Crystal, Case, Method, Directionally averaged lattice thermal conductivity κl at 300 K from the phonon BTE with PBEsol force constants [W/m-K], Lowest directional κL at 300 K from the PBEsol phonon Boltzmann transport equation [W/m-K], "Ratio of κph in the most conductive direction to that in the least conductive (300 K, Boltzmann equation, PBEsol)", "Mean relative phonon linewidth at 300 K (BTE, PBEsol) [%]", κC/(κP + κC) at T = 300 K (PBEsol phonon BTE) [%], experiment
chalcopyrite zinc tin phosphide, temperature: 300, Boltzmann equation in PBEsol, 39.26, 38.70, 1.04, 0.40, 0.00, "thermal conductivity 4.2 W/(m K) (polycrystal, 300 K, flash thermal diffusivity)"